Calculated properties

1. BeMgSe2 (Cm, no. 8): HSE06 high-frequency dielectric constant 4.94, index of refraction (n) 2.22, Δn 0.011, normal-incidence reflectance below the band gap 0.144, electronic polarizability 11.6 Å³ per formula unit
2. Nb3LiO5F6 (C2/c, no. 15): r²SCANh high-frequency dielectric constant 3.36, frequency of the softest optical mode at the Brillouin-zone center 35 1/cm, highest Γ-point phonon frequency including LO–TO splitting 944 1/cm
3. rock-salt CsF (Fm-3m): HSE06 high-frequency dielectric constant 2.22, index of refraction (n) 1.49, Δn 0.000, normal-incidence reflectance below the band gap 0.039, electronic polarizability 3.75 Å³ per formula unit; vs experiment: electronic permittivity = 2.16 (293 K), refractive index = 1.48 (emission peak 390 nm)
4. beta-YF3: r2SCAN high-frequency dielectric constant 2.57, lattice contribution to the static dielectric constant 8.33, index of refraction (n) 1.60, Δn 0.039, normal-incidence reflectance below the band gap 0.054, electronic polarizability 3.92 Å³ per formula unit; vs experiment: electronic permittivity = 2.289 (along a, 295 K, polarized infrared reflectance), refractive index = 1.46 (at 2500 nm)
5. Ba4TeS3 (Cmmm, no. 65): HSE06 high-frequency dielectric constant 4.58, index of refraction (n) 2.14, Δn 0.009, normal-incidence reflectance below the band gap 0.132, electronic polarizability 36.6 Å³ per formula unit
6. MnCaSiO4 (Pnma, no. 62): r²SCAN+U and HSE06 high-frequency dielectric constant 2.92, lattice contribution to the static dielectric constant 5.43, index of refraction (n) 1.71, Δn 0.047, normal-incidence reflectance below the band gap 0.069, electronic polarizability 8.35 Å³ per formula unit; vs experiment: refractive index = 1.735 (at 589 nm, greatest principal value, from two prism indices and the measured optic angle), size of the birefringence = 0.051 (glaucochroite, olivine type, at 589 nm, natural mineral)
7. WZ AlAs: HSEsol high-frequency dielectric constant 8.20, frequency of the softest optical mode at the Brillouin-zone center 73 1/cm, highest Γ-point phonon frequency including LO–TO splitting 405 1/cm; vs experiment: AlAs (zinc-blende, F-43m): electronic permittivity = 8.2
8. Mo2Ca3O7 (Cc, no. 9): HSE06 high-frequency dielectric constant 5.27, index of refraction (n) 2.30, Δn 0.073, normal-incidence reflectance below the band gap 0.155, electronic polarizability 21.4 Å³ per formula unit